Computed values

At the DFT (LDA) level, C7H11NO5 (P-1) (+2% uniaxial strain along [010]) shows a computed minimum vertical band gap of 2.719 eV.

According to EV93, CaLa2TiO6 (R-3) has a computed minimum vertical band gap of 3.463 eV.

At the DD-PBE0 level, SrPdF6 (R-3) shows a computed minimum vertical band gap of 7.363 eV.

At the PBE0 level, Ca2AuSb (Fm-3m) shows a computed minimum vertical band gap of 1.194 eV.

According to RS-DDH, stannite AZTS (-0.5% biaxial strain in the (110) plane) has a computed minimum vertical band gap of 1.429 eV.

According to DFT-HSE06, Ac2HfN2S2 (I4/mmm) (+3% uniaxial strain along [001], other dimensions held) has a computed minimum vertical band gap of 2.067 eV, a hole effective mass (harmonic mean over directions) of 0.378 m₀, a total energy per atom referenced to zero strain of 7.470 meV/atom and a uniaxial stress (+ tensile, − compressive) of 3.735 GPa.

At the DSH level, B3N2As (I-4m2) (-2.4% uniaxial strain along [001]) shows a computed minimum vertical band gap of 2.023 eV.

According to DFT-PBEsol, Ag2InGaSe2Te2 (100) (C2) (9.3 Å film) (remark: doubtful: the cells may differ in a second way, such as a distortion that only some of them made, so their differences needn't come from the stated change) has a computed minimum vertical band gap of 1.296 eV.

According to DFT-HSE06, Cs2K2Mg4SbAs3 (I4mm) (+0.75% biaxial strain in the (001) plane) has a computed minimum vertical band gap of 1.668 eV, a total energy per atom referenced to zero strain of 0.562 meV/atom and an average in-plane normal stress (+ tensile, − compressive) of 0.383 GPa.

According to AM05, SrO6Br2 (C2/c) has a computed minimum vertical band gap of 4.192 eV.

At the DFT-r2SCAN level, RbSbO2 (C2/c) shows a computed minimum vertical band gap of 2.567 eV.

At the TM level, Hf3GeO8 (Immm) shows a computed minimum vertical band gap of 2.350 eV.

Experimentally, C24H12 (P21/c) has an optical gap of 2.8 eV (film, 100 nm, electron energy-loss spectroscopy). According to HISS, coronene (C24H12) (at 2 GPa) has a computed minimum vertical band gap of 3.152 eV.

At the DFT-HSE06 level, cadmium carbodiimide (R-3m) (+1.5% uniaxial strain along [11-20]) shows a computed minimum vertical band gap of 3.650 eV.

At the r2SCAN0 level, Mg2Hg3ZnS6 (P3m1) shows a computed minimum vertical band gap of 2.359 eV.

At the B1WC level, Si6GeC5 (P31m) (+4.5% shear strain between [1-100] and [0001]) shows a computed minimum vertical band gap of 2.257 eV.

According to DFT-HSE06, In3GaP3As (Pm) has a computed minimum vertical band gap of 1.195 eV.

According to BLYP+D3(BJ), Cs2K2Cd4AsP3 (Cm) (at 0.5 GPa) has a computed minimum vertical band gap of 0.205 eV.

At the r2SCAN0 level, PtI2Br (C2/c) (+2% biaxial strain in the (001) plane) shows a computed minimum vertical band gap of 1.854 eV.

According to DD-r2SCANH, ZrGeSi2O8 (Pm) has a computed minimum vertical band gap of 4.139 eV.

According to RS-DDH, NaGaSnS4 (I-4) has a computed minimum vertical band gap of 3.972 eV.

According to DFT-HSE06, caesium tantalate (Pm-3m) has a computed minimum vertical band gap of 3.069 eV.

At the LC-ωPBE level, MgBe2S3 (Cc) shows a computed minimum vertical band gap of 9.202 eV and a median of the optical transition energies of 13.26 eV.

According to GW (G0W0 from PBEsol), MgSc2HfO6 (R-3) has a computed minimum vertical band gap of 7.016 eV.

Measurements on bulk GaAs0.5Sb0.5 (alloy, F-43m) find a band gap of 0.81 eV. According to DFT-HSE06, the (100) surface of Ga2AsSb (Pmn21) (4.2 Å film) has a computed minimum vertical band gap of 2.088 eV.

According to r2SCAN+D4, a freestanding sheet of Sr2ZnO2I2 (I4/mmm) (3 layers) has a computed minimum vertical band gap of 3.402 eV.

In the lab, unstrained BeO (wurtzite, P63mc) shows a band gap of 10.6 eV. At the DFT-HSE06 level, alpha-beryllia (+3.6% uniaxial strain along [1-100]) shows a computed minimum vertical band gap of 9.209 eV.

According to TPSSh, MgCd3S2Se2 (R3m) (+1% biaxial strain in the (0001) plane) has a computed minimum vertical band gap of 1.219 eV.

According to DFT (LDA), C16H22Se8 (P-1) has a computed minimum vertical band gap of 0.339 eV.

According to HSE03, MgZn2SSe2 (100) (I-4m2) (9.9 Å film) has a computed minimum vertical band gap of 2.995 eV.

At the ωB97X level, LuZrTaO6 (P4_2nm) shows a computed minimum vertical band gap of 10.40 eV.

According to HSEsol, TlGaTe2 (I4/mcm) has a computed minimum vertical band gap of 0.650 eV.